r²SCAN+rVV10 gives SrLa2Se3 (Immm) a number of 5d electrons per lanthanum atom in filled states of 2.2, a number of 4f electrons per lanthanum atom in filled states of 0.2, a centroid of the occupied La 4f PDOS (E_F = 0) of -2.59 eV, a number of 4p electrons per selenium atom in filled states of 4.7 and a centroid of the occupied Se 4p PDOS (E_F = 0) of -4.33 eV.
r²SCAN with independent particles and HSE06's gap, where absorption reaches 1 per μm predicts that Ag2HgO2 (P4_32_12) (gap: HSE06, wavelength: 1550, thickness: 500) (remark: 0.79 eV above the gap) has a photon energy at which the absorption coefficient reaches 1 μm⁻¹ of 2.26 eV.
r²SCAN predicts that Sc2IrGa3 (P6_3/mmc) has a K_0 of 133 GPa.
r²SCAN with HSE06 band edges predicts that interstitial Cr in Si2ON2 (Cmc21) has a PL band width W(300 K) for electron capture by the +2 state of 0.77 eV.
HSE06 predicts that Ca2ZnN2 (I4/mmm) has a theoretical band gap of 1.67 eV. Experiment gives it a band gap of 1.6 eV (crystalline Ca2ZnN2, powder).
r²SCAN+rVV10 predicts that CaMg2Bi2 (P-3m1) has a C11 of 78.5 GPa, a C12 of 26.6 GPa, a C13 of 20.6 GPa, a C33 of 69.7 GPa, a C44 of 28.3 GPa and a C14 of 3.9 GPa.
r²SCAN+U gives CuMgP2O7 (P-1) a nearest-neighbour bond length d(P–O) of 1.50 Å, a nearest-neighbour bond length d(Cu–O) of 1.90 Å and a nearest-neighbour bond length d(Mg–O) of 1.99 Å.
r²SCAN+rVV10 predicts that RbLiSnCl4 (P21/m) has a principal EFG component V_zz at the Rb site of -2.12 ×10²¹ V/m², an asymmetry parameter of the electric field gradient at Rb of 0.48, a magnitude of C_Q(Rb) of 6.85 MHz, a max. NQR freq. (Rb) of 3.56 MHz, a principal EFG component V_zz at the Li site of -0.094 ×10²¹ V/m² and an asymmetry parameter of the electric field gradient at Li of 0.45.
strained cells' levels (r²SCAN, without spin-orbit coupling) gives InGaTe2 (Cm) a deformation potential Ξ of the conduction band of 3.6 eV.
HSE06+D3 gives GeF4 (tetrafluorogermane) (I-43m) a strong-absorption edge at α = 10 × 10⁴ cm⁻¹ of 8.634 eV, a reflectance R at λ = 589 nm of 1.866 %, a RI at 589 nm of 1.316, a k at 589 nm of 0.000, a RI at 193 nm of 1.385 and a k at 193 nm of 0.000.
Hartree-Fock gives Bi3SbSe2Te4 (Pm) (remark: doubtful) a k at 589 nm of 0.000.
r²SCAN with spin–orbit coupling gives p-type conduction in K2PdAs2 (Cmcm) (remark: The undoped crystal's own electrons and holes change the coefficient by 10 μV/K or more up to 10¹⁸ per cm³ at 600 K and up to 10¹⁹ at 900 K, and the second set's often at heavier doping and lower temperature too. Those values hang on the gap, and on giving electrons and holes the same relaxation time. r2SCAN usually makes a gap too narrow. HSE06 gives these bands a gap of 1.53 eV) a S (600 K, doping 1e+18 cm⁻³) of 661 uV/K, a S (600 K, doping 1e+19 cm⁻³) of 492 uV/K, a S (600 K, doping 1e+20 cm⁻³) of 293 uV/K and a S (600 K, doping 1e+21 cm⁻³) of 82 uV/K.
r²SCAN+rVV10 shifted to the HSE06 gap gives TlCl4 (C2/m) a long-wavelength limit of the optical refractive index n_∞ of 1.82, an electronic contribution to the dielectric constant of 3.32, a RI at 589 nm of 1.88, a static electronic birefringence of 0.084, a double refraction for 589 nm light of 0.088 and a constringence of 16.
r²SCAN predicts that La2Rh4In3 (Cmce) has a ħω_p (intraband, unscreened) of 2.25 eV, a lowest unscreened intraband plasma energy over electric-field directions of 2.15 eV, a lowest plasmon frequency of 12.54 eV, a fraction of incident sunlight absorbed by an opaque specimen of 43 %, a daylight transmittance of a 10 nm film of 25 % and a width of the hyperbolic region of 0.00 eV.
optB88-vdW predicts that cubic mercury(II) telluride (F-43m) has an isotropic shear modulus of 11.3 GPa, a polycrystalline elastic modulus E of 30.8 GPa, a ν (polycrystalline) of 0.358, a c11 of 44.3 GPa, a c12 of 32.2 GPa and a c13 of 32.2 GPa. As measured, it has a shear modulus of 14.6 GPa (290 K, Hill average from single-crystal stiffnesses), a Young's modulus of 39.4 GPa (290 K, Hill average from single-crystal stiffnesses), a Poisson's ratio of 0.344 (isotropic average of measured elastic constants), a C11 of 53.61 GPa (single crystal, 298 K) and a C12 of 36.6 GPa (zinc blende, 300 K).
r²SCAN and r²SCAN+rVV10 gives Mg2SnSiAs4 (I-4) an ordinary refractive index of 2.995 and a refractive index for polarisation parallel to the c-axis of 3.100.